Computed values

AcCuCl4 (I41/a)
functional: r2SCAN+rVV10
electric field gradient Vzz at Cu: 2.24 ×10²¹ V/m²
EFG asymmetry (Cu): 0.00
Cu NQCC (absolute value): 11.9 MHz
max. NQR freq. (Cu): 5.97 MHz
electric field gradient Vzz at Ac: -7.00 ×10²¹ V/m²
EFG asymmetry (Ac): 0.00

Sn2PdRuMg2Li2 (P-4m2, #115)
functional: r²SCAN
dNN(Li–Sn): 2.74 angstrom
dNN(Ru–Sn): 2.74 angstrom
dNN(Li–Mg): 2.78 angstrom
dNN(Mg–Pd): 2.78 angstrom

CaSnO3/PbSn0.75Ti0.25O3 on GdScO3(001)
functional: a dielectric-dependent hybrid+SOC
remark: this method failed a lab check: barrier for electrons
barrier height for electrons going from CaSnO3 to PbSn0.75Ti0.25O3: -0.241 eV

Hf3Sr2S8 (C2/m, #12), at T = 300 K
functional: r2SCAN+rVV10
cubic anharmonic force as a percentage of the harmonic force at classical thermal displacements: 18
percentage contribution of four-phonon processes to the scattering of heat-carrying phonons: 6
percentage of lattice thermal conductivity from wave-like tunnelling: 4

LiNiNpS3 (P21/m)
functional: r²SCAN
sulfur 3p band centre (filled states only, Fermi level at zero): -3.44 eV

Rh2MgCaO5 (P21/m, #11)
functional: r²SCAN
volume: 10.6 Å3/atom

ordered CuIn0.5Ga0.5TeSe (Fmm2, #42)
functional: SevenNet-l3i5 (machine-learned potential)
remark: without LO-TO splitting
highest optical phonon frequency at Γ: 220 1/cm

A15 niobium-germanium (Pm-3n, #223)
functional: GGA-PBEsol
mean NN distance: 2.628 angstrom
cell parameter a: 5.105 angstrom
mean bond length at the Nb site for 14-fold coordination: 2.966 angstrom
experiment: a = 5.168 Å (diffraction)

Ag4Ta7AsF48 (P1, #1), (0 0 1)-oriented surface
functional: r2SCAN+D4
surface energy σ: 0.15 J m-2

ZnInSnSb3 (P3m1)
functional: r²SCAN
elastic shear modulus: 22 GPa
elastic modulus: 56 GPa

Au2AgCu (P4/mmm, #123)
functional: r²SCAN
ratio of absorption cross-section to particle volume for a small sphere suspended in water at wavelengths of 400 to 700 nm: 31 μm²/μm³
ratio of absorption cross-section to particle volume for a small sphere suspended in water at wavelengths of 700 to 1350 nm: 0.99 μm²/μm³

yttrium oxyfluoride (YOF) (Pnma, #62), zirconium on the yttrium site
functional: HSE
ε(+/0) − Ev: 5.34 eV
Ec − ε(+/0): 1.31 eV

FeY2SbO7 (Imma, #74)
functional: r2SCAN+U
theoretical direct band gap: 2.59 eV

trigonal La2O3 (0001) covered by M'-GdTaO4 (010)
functional: r2SCAN+rVV10 with HSE06 band edges
remark: 4f levels left out
barrier height for holes going from GdTaO4 to La2O3: -1.55 eV
barrier height for electrons going from La2O3 to GdTaO4: -1.22 eV

Ti2W3 (R-3m)
functional: EAM (force field)
remark: without LO-TO splitting
highest optical phonon frequency at Γ: 295 1/cm

sulvanite-type copper niobium selenide
functional: r2SCAN0
volume: 23.2 Å3/atom